Calculated properties

Within DFT (r2SCAN), RbGaBP2O8(OH) (space group P21/c) is found to have a hole effective mass along [001] of 2.2 m0.

Within the study of adsorption in HSE06+D4 (starting from r²SCAN+rVV10's structures), the (010) surface of Ag2MoO4 (space group Pnma) (slab: large) is found to have a H2O adsorption energy (HSE06+D4) of -0.63 eV.

ordered Ga0.75Al0.25Sb (space group P-43m, #215) was studied in DFT (r2SCAN), where its temperature derivative of the valence band maximum energy at 300 K without thermal expansion equals 0.13 meV/K, its VBM ZPR (fixed lattice) equals 16 meV and its VB edge energy shift ΔE_v at 300 K excluding lattice expansion equals 44 meV.

The (0001) surface of Sn3Ti5 (space group P63/mcm, #193) (terminated by Ti3Sn3 over 2 Ti) was studied in DFT (r2SCAN), where its WF equals 4.44 eV.

Within r²SCAN+D3(BJ)-ATM, LuF3 (space group Pm-3m) (started as Pm-3m) is found to have a static dielectric constant ε_0 of 6.1. Experiment gives LuF3 (Pnma) a static permittivity of 9.629 (along b, 295 K, polarized infrared reflectance).

Nitrogen in an interstitial position in Al7Cr (space group Fm-3m, #225) was studied in DFT (r2SCAN), where its E_bind (single N interstitial) equals 0.71 eV, its ΔV_rel(N_i) equals 11.1 Å3 and its change in the cell's net magnetic moment due to a single nitrogen interstitial equals -0.67 μ_B.

morinite (NaCa2Al2(PO4)2(OH)F4·2H2O) (at 300 K) was studied in DFT (r2SCAN), where its cubic force at classical thermal amplitudes (% of harmonic) equals 15, its four-phonon share of heat-carrying phonon scattering in per cent equals 7 and its coherences' conductivity κ_C as a percentage of total lattice thermal conductivity equals 21.

Within WC, the (100) surface of Au4Nb (space group I4/m, #87) (9.6 Å film) is found to have an average DOS within approximately ±0.2 eV of the Fermi level of 0.771 states/eV per atom.